First-principles data

* tetragonal Ti5TaZn4 (space group P4/mmm): DFT (r2SCAN) resistivity times mean free path along worst axis 81.0 ×10⁻¹⁶ Ω m²
* orthorhombic RbLiMg(BH4)4 (space group Aea2): DFT (r2SCAN) electron density of states mass 1.3 m_e, effective density of conduction states at 300 K 3.7e+19 per cm³, distance to the next conduction band 0.32 eV, hole mass 5.9 m_e, hole density of states mass 5.2 m_e, effective density of valence states at 300 K 3e+20 per cm³
* triclinic Ba3Sr(C2O4)4 (space group P1): DFT (r2SCAN) electron mass (at 14° from [1−1−1]) 2.5 m_e, electron mass (at 19° from the normal to the ac plane) 4.5 m_e, electron mass (at 2° from [101]) 23 m_e
* rhombohedral Li2CdGeBr6 (space group R3): DFT-PBEsol elastic constant C13 21.23 GPa, elastic constant C33 46.20 GPa, elastic constant C44 13.17 GPa, Poisson's ratio (Hill average) 0.316, longitudinal speed of sound in a polycrystal 3.164 km/s, transverse speed of sound in a polycrystal 1.640 km/s
* orthorhombic Ti5Ge4 (space group Pnma): DFT (r2SCAN) rms displacement along one axis at 0 K (Ti) 0.042 Å, rms displacement along one axis at 0 K (Ge) 0.038 Å
* monoclinic Gd8Sn3O8 (space group C2/m): DFT (r2SCAN) plasma frequency 2.94 eV, rms Fermi velocity 11.1 ×10⁵ m/s, resistivity times mean free path 63.2 ×10⁻¹⁶ Ω m², lowest plasma frequency 0.23 eV, highest plasma frequency 5.07 eV, resistivity times mean free path along best axis 21.3 ×10⁻¹⁶ Ω m²
* Sr3V0.5Ti1.5O7 (space group I4/mmm), randomly substituted solid solution: r2SCAN+U formation energy -3.31 eV/atom
* tetragonal HfGeSe (space group P4/nmm), electrons as charge carriers: r2SCAN + spin-orbit coupling (remark: The undoped crystal's own electrons and holes change the coefficient by 10 μV/K or more up to 10²⁰ per cm³ at 300 K, up to 10²¹ at 600 K and up to 10²¹ at 900 K, and the second set's often at heavier doping and lower temperature too. Those values, of which some even have their sign reversed, hang on the overlap, and on giving electrons and holes the same relaxation time. r2SCAN can close a real gap. HSE06 gives these bands no gap) Seebeck coefficient at 900 K (doping 1e+18 per cm³) 23 μV/K, Seebeck coefficient at 900 K (doping 1e+19 per cm³) 23 μV/K, Seebeck coefficient at 900 K (doping 1e+20 per cm³) 13 μV/K
* SrHg(SeO3)2 (space group R-3): r2SCAN shifted to the HSE06 gap refractive index at 589 nm (across c) 2.02, refractive index at 589 nm (along c) 1.85
* monoclinic Sr3Cr2O8 (space group C2): r2SCAN+U volume 13.8 Å³/atom [measured: Sr3Cr2O8 (R-3m): volume = 13.89 Å³/atom (diffraction)]
* Zn(0001)/N-terminated Ta2N(11−21): r2SCAN+rVV10 work of separation 1.42 J/m², contact angle 0 degrees, spacing 1.53 Å
* monoclinic Mo2ReS4Se2 (space group Cm): MS0 computed band gap 0.00 eV
* Pnma Co2Si(001) on F-43m AlSb(110): r2SCAN+rVV10 shortest distance across 2.23 Å, interface dipole 0.468 eV
* La5PTe5 (space group C2/m): r2SCAN+rVV10 plasma frequency 2.82 eV, rms Fermi velocity 5.18 ×10⁵ m/s, resistivity times mean free path 33.2 ×10⁻¹⁶ Ω m², lowest plasma frequency 2.45 eV, highest plasma frequency 3.20 eV, resistivity times mean free path along best axis 27.1 ×10⁻¹⁶ Ω m²
* Ba3Tm2O5F2 (space group I4/mmm): r2SCAN shifted to the HSE06 gap refractive index at long wavelengths 1.82, electronic permittivity 3.33, refractive index at 589 nm 1.85, birefringence at long wavelengths 0.011, birefringence at 589 nm 0.012, Abbe number 43
* CuAu-ordered InGaP2 (space group P-4m2): DFT (r2SCAN) field gradient Vzz (In) -3.30 ×10²¹ V/m², field gradient's asymmetry (In) 0.00, quadrupole coupling size (In) 61.7 MHz, highest NQR line (In) 10.3 MHz, field gradient Vzz (Ga) 1.53 ×10²¹ V/m², field gradient's asymmetry (Ga) 0.00
* rhombohedral Mg2InSbO6 (space group R3): hybrid DFT (HSE06) computed band gap 4.06 eV
* RbFeMo2O8 (space group P-3): r2SCAN+U magnetic moment 0.00 μB/atom
* cubic Hf3Ga (space group Pm-3m): DFT (r2SCAN) formation energy -0.26 eV/atom
* GdAl0.375Sc0.625O3 (space group Pnma), randomly substituted solid solution: DFT (r2SCAN) mean nearest neighbour distances (Al–O) 1.95 Å, mean nearest neighbour distances (Sc–O) 2.08 Å
* orthorhombic La2NiSi2(010) (space group Cmcm), nonmagnetic calculation: DFT (r2SCAN) work function 2.24 eV
* rhombohedral PbIn2SnCl6 (space group R3): r2SCAN+rVV10 energy above hull 63 meV/atom, cohesive energy 3.14 eV/atom, density 4.38 g/cm³, formation energy with spin-orbit coupling -1.130 eV/atom
* tetragonal BaBi2Ta2O9 (space group I4/mmm): DFT (r2SCAN) hydrostatic bulk modulus 126 GPa
* FeRuSb4 (space group P2/m): DFT (r2SCAN) field gradient Vzz (Fe) -7.96 ×10²¹ V/m², field gradient's asymmetry (Fe) 0.55, field gradient Vzz (Ru) 13.1 ×10²¹ V/m², field gradient's asymmetry (Ru) 0.76, quadrupole coupling size (Ru) 145 MHz, highest NQR line (Ru) 39.9 MHz
* ferroelectric LiNbO3 (space group R3c): RPBE isotropic shear modulus 41.9 GPa, isotropic Young's modulus 109 GPa, isotropic Poisson's ratio 0.295, elastic constant C11 161 GPa, elastic constant C12 51.4 GPa, elastic constant C13 45.4 GPa [measured: shear modulus = 68 GPa, Young's modulus = 170 GPa, Poisson's ratio = 0.258 (trigonal, single crystal, 293 K, Hill average of single-crystal constants, adiabatic, resonance), C11 = 203 GPa (single crystal, constant field), C12 = 55 GPa (single crystal, 298 K), C13 = 75 GPa (single crystal, constant field)]
* Nb2OTe2 (space group P2/m): r2SCAN+rVV10 formation energy -1.16 eV/atom
* monoclinic C7H7CaNO6 (space group C2/c): r2SCAN+rVV10 electron mass (at 5° from c) 3.5 m_e, electron mass (at 5° from the normal to the bc plane) 6.3 m_e, electron mass (along b) 6.9 m_e
* monoclinic KBeCl3 (space group C2/m): r2SCAN+rVV10 electrons per atom (filled shells, K 3p) 6.0, band centre from the valence band top (filled shells, K 3p) -11.23 eV, electrons per atom (filled shells, Cl 3p) 5.5, band centre from the valence band top (filled shells, Cl 3p) -1.35 eV
* FeRu5 (space group Amm2): DFT (r2SCAN) elastic constant (C44) 168 GPa, elastic constant (C55) 137 GPa, elastic constant (C66) 161 GPa
* monoclinic NH4CuPO4·H2O (space group P2_1/c): r2SCAN+rVV10 energy above hull 0.0 meV/atom, cohesive energy 4.15 eV/atom, density 2.76 g/cm³
* trigonal PdAuNiSn2 (space group P3m1): WC computed band gap 0.00 eV
* Sr2SnS4(100) [Ama2] deposited on As2Se3(010) [P2_1/c]: r2SCAN+rVV10 with HSE06 band edges valence offset (film less substrate) -0.35 eV, conduction offset (film less substrate) 1.27 eV